Calculated properties

1. Pt₃Ni₄Ge₄ (P3m1, no. 156): r2SCAN meta-GGA lattice parameter a 3.956 Å, lattice parameter c 11.50 Å, density 11.83 g/cm^3, ⟨d_NN⟩ 2.405 Å
2. Li2GeO3 (Cmc21): DFT (PBEsol) lattice parameter a 9.609 Å, unit-cell parameter b 5.463 Å, lattice parameter c 4.854 Å; vs lab value: a = 9.634, b = 5.481, c = 4.843 Å (diffraction, on the paper's own axes)
3. quartz-type gallium orthoarsenate: SCAN lattice parameter a 4.974 Å, lattice parameter c 11.429 Å; vs lab value: a = 5 Å (low quartz type)
4. Y₃Sc₂InN₆ (C2/m, no. 12), uniaxially strained by +1.2% along [010]: r2SCAN meta-GGA lattice parameter a 10.54 Å, unit-cell parameter b 4.819 Å, lattice parameter c 6.664 Å, density 5.742 g/cm^3, ⟨d_NN⟩ 2.293 Å, smallest first-neighbour distance of scandium 2.228 Å
5. ScPtCuGa (F4̄3m, no. 216): r2SCAN meta-GGA lattice parameter a 6.265 Å, density 10.08 g/cm^3, ⟨d_NN⟩ 2.713 Å
6. Y₂Au₃Ge (Pmm2, no. 25): r2SCAN meta-GGA lattice parameter a 3.528 Å, unit-cell parameter b 4.476 Å, lattice parameter c 8.051 Å, density 10.99 g/cm^3, ⟨d_NN⟩ 2.762 Å, mean nearest-neighbour (NN) distance of germanium for a coordination number of 3 2.557 Å
7. Sc₃Ni (Cmcm, no. 63), -1.5% (001) biaxial strain: r2SCAN meta-GGA lattice parameter a 3.276 Å, unit-cell parameter b 11.01 Å, lattice parameter c 9.087 Å, density 3.923 g/cm^3, ⟨d_NN⟩ 2.586 Å, smallest first-neighbour distance of scandium 2.565 Å
8. pyrite-type RuS2 (Pa-3): HSE06 hybrid DFT lattice parameter a 5.594 Å; vs lab value: a = 5.609 Å